hcp Cd (P63/mmc), at 3 GPa; r2SCAN; lowest ω_opt(Γ) (< 0 if imaginary) 47.33 1/cm
CCdN₂ (R3̄m); PBEsol; lowest ω_opt(Γ) (< 0 if imaginary) 192.9 1/cm; phonon thermal conductivity perpendicular to the c-axis at 300 K 5.387 W/(m·K); isotopically pure lattice thermal conductivity κ_pure at 300 K, averaged over x, y and z 6.256 W/(m·K)
antiperovskite AuK₃O; PBEsol; lowest ω_opt(Γ) (< 0 if imaginary) 45.62 1/cm
Se₂Sn, two-dimensional (2D) nanosheet, biaxial strain ε_∥ = +1%; SevenNet-0 (machine-learned potential); lowest ω_opt(Γ) (< 0 if imaginary) 107.9 1/cm
cubic PSn, -1.5% [001] uniaxial strain; vdW-DF2; lowest ω_opt(Γ) (< 0 if imaginary) -80.38 1/cm
S (P3₂21), (0001) plane strained biaxially by +1.5%; PET-OMAD-S+D3(BJ) (machine-learned potential); lowest ω_opt(Γ) (< 0 if imaginary) 38.50 1/cm
rhombohedral Sb, (0001) plane strained biaxially by +1%; PBEsol; lowest ω_opt(Γ) (< 0 if imaginary) 83.97 1/cm
BInN₂ (P4̄m2); PET-OMAD-S (machine-learned potential); lowest ω_opt(Γ) (< 0 if imaginary) 251.5 1/cm
CdS₂Zn (P4̄m2), +2.4% equibiaxial strain in (001), other strain components zero; RPBE; lowest ω_opt(Γ) (< 0 if imaginary) 70.93 1/cm
HfN₄Zr₃ (P4/mmm); PBEsol; lowest ω_opt(Γ) (< 0 if imaginary) 122.3 1/cm; ρ_ph(300 K) in the ab plane 11.56 μΩ-cm; c-axis ρ_e-ph at 300 K 12.89 μΩ-cm; e-ph coupling constant 0.682; electronic mean free path ℓ at 300 K 5.982 nm
CdI2-type PdTe₂, (0001) plane strained biaxially by +2.4%; r2SCAN; lowest ω_opt(Γ) (< 0 if imaginary) 65.20 1/cm; ρ_ph(300 K) in the ab plane 25.10 μΩ-cm; c-axis ρ_e-ph at 300 K 30.70 μΩ-cm; e-ph coupling constant 0.602; electronic mean free path ℓ at 300 K 6.017 nm [experimental value: unstrained PdTe2 (CdI2-type trigonal, P-3m1): resistivity = 36.8 μΩ cm (single crystal, in the basal plane, 300 K, four-probe resistivity); unstrained PdTe2 (P-3m1): resistivity = 23 μΩ cm (single crystal, 295 K, electrical transport), electron–phonon coupling constant = 0.572 (by McMillan's formula, McMillan equation)]
cubic O₃Re (Pm3̄m), at p = 20 GPa; r2SCAN; lowest ω_opt(Γ) (< 0 if imaginary) 361.8 1/cm
Ge3Si (P-3m1), +0.8% uniaxial strain along [0001]; RPBE; lowest ω_opt(Γ) (< 0 if imaginary) 55.03 1/cm
BN (F-43m), +1.2% uniaxial strain along [110]; PBEsol; lowest ω_opt(Γ) (< 0 if imaginary) 1021 1/cm; Tr(κ_L)/3 at 300 K 830.3 W/(m·K); isotopically pure lattice thermal conductivity κ_pure at 300 K, averaged over x, y and z 1747 W/(m·K) [experimental value: unstrained BN (cubic, F-43m): thermal conductivity = 6 W/(cm K) (polycrystal)]
CSiTi (Cmmm); PET-MAD-S 1.6 (machine-learned potential); lowest ω_opt(Γ) (< 0 if imaginary) -229.6 1/cm
NaN3 (R-3m), +2% uniaxial strain along [11-20]; PBEsol; lowest ω_opt(Γ) (< 0 if imaginary) 121.8 1/cm
hexagonal La2O3 (P-3m1), -2.4% biaxial strain in the (0001) plane; PBEsol; lowest ω_opt(Γ) (< 0 if imaginary) 103.6 1/cm; Tr(κ_L)/3 at 300 K 5.176 W/(m·K); phonon thermal conductivity perpendicular to the c-axis at 300 K 5.344 W/(m·K); phonon thermal conductivity along the c-axis at 300 K 4.841 W/(m·K); isotopically pure lattice thermal conductivity κ_pure at 300 K, averaged over x, y and z 5.178 W/(m·K)
AgGa₂Ti (P6̄m2); PBEsol; lowest ω_opt(Γ) (< 0 if imaginary) 79.76 1/cm; ρ_ph(300 K) in the ab plane 22.86 μΩ-cm; c-axis ρ_e-ph at 300 K 71.78 μΩ-cm; e-ph coupling constant 0.429
Mo₂NbTa (P2/m); r2SCAN; lowest ω_opt(Γ) (< 0 if imaginary) 143.9 1/cm
B2 PdCu (Pm-3m), -2.4% biaxial strain in the (001) plane; SevenNet-0 (machine-learned potential); lowest ω_opt(Γ) (< 0 if imaginary) 189.0 1/cm
wurtzite OZn, (0001) plane strained biaxially by +2.4%; PBEsol; lowest ω_opt(Γ) (< 0 if imaginary) 92.12 1/cm; Tr(κ_L)/3 at 300 K 43.89 W/(m·K); phonon thermal conductivity perpendicular to the c-axis at 300 K 43.64 W/(m·K); phonon thermal conductivity along the c-axis at 300 K 44.40 W/(m·K); isotopically pure lattice thermal conductivity κ_pure at 300 K, averaged over x, y and z 47.75 W/(m·K) [experimental value: unstrained OZn (P63mc): thermal conductivity = 60 W/(m K) (300 K), thermal conductivity = 54 W/(m K) (single crystal, along c, 300 K); unstrained OZn (wurtzite, P63mc): thermal conductivity = 60 W/(m K) (in the basal plane)]
As₂CaZn₂ (P3̄m1), at p = 4 GPa; PBEsol; lowest ω_opt(Γ) (< 0 if imaginary) 70.98 1/cm; Tr(κ_L)/3 at 300 K 6.018 W/(m·K); phonon thermal conductivity perpendicular to the c-axis at 300 K 7.138 W/(m·K); phonon thermal conductivity along the c-axis at 300 K 3.777 W/(m·K); isotopically pure lattice thermal conductivity κ_pure at 300 K, averaged over x, y and z 6.088 W/(m·K)
PdS₂Te₂V (P2/m); PET-OMat-S (machine-learned potential); lowest ω_opt(Γ) (< 0 if imaginary) 47.72 1/cm
CaGeHY (P6̄m2); PET-OMAD-S (machine-learned potential); lowest ω_opt(Γ) (< 0 if imaginary) 103.8 1/cm
Al₃PSb₂ (I4̄m2), under +2.25% shear between [001] and [100]; PBEsol; lowest ω_opt(Γ) (< 0 if imaginary) 57.99 1/cm; Tr(κ_L)/3 at 300 K 21.07 W/(m·K); phonon thermal conductivity perpendicular to the c-axis at 300 K 24.02 W/(m·K); isotopically pure lattice thermal conductivity κ_pure at 300 K, averaged over x, y and z 21.36 W/(m·K)
MoN₄Zr₃ (P6̄m2); r2SCAN; lowest ω_opt(Γ) (< 0 if imaginary) 82.75 1/cm
Al₂AsP (P3m1), (112̄0) plane strained biaxially by +2.4%; PBEsol; lowest ω_opt(Γ) (< 0 if imaginary) 87.24 1/cm; Tr(κ_L)/3 at 300 K 42.72 W/(m·K); phonon thermal conductivity perpendicular to the c-axis at 300 K 47.82 W/(m·K); phonon thermal conductivity along the c-axis at 300 K 32.51 W/(m·K); isotopically pure lattice thermal conductivity κ_pure at 300 K, averaged over x, y and z 42.72 W/(m·K)
CsO (Immm), (001) plane strained biaxially by +1.2%; PBEsol; lowest ω_opt(Γ) (< 0 if imaginary) 67.03 1/cm
C₂MoSi (P6₃mc); PET-OMAD-S (machine-learned potential); lowest ω_opt(Γ) (< 0 if imaginary) 64.74 1/cm
N₄Nb₂TaTi (P4mm); PBEsol; lowest ω_opt(Γ) (< 0 if imaginary) 93.44 1/cm
RuSi₂W (Fm3̄m); PBE; lowest ω_opt(Γ) (< 0 if imaginary) 105.6 1/cm
AuIn₂ (Fm3̄m), (111) plane strained biaxially by +1%; PET-MAD-S 1.6 (machine-learned potential); lowest ω_opt(Γ) (< 0 if imaginary) 105.1 1/cm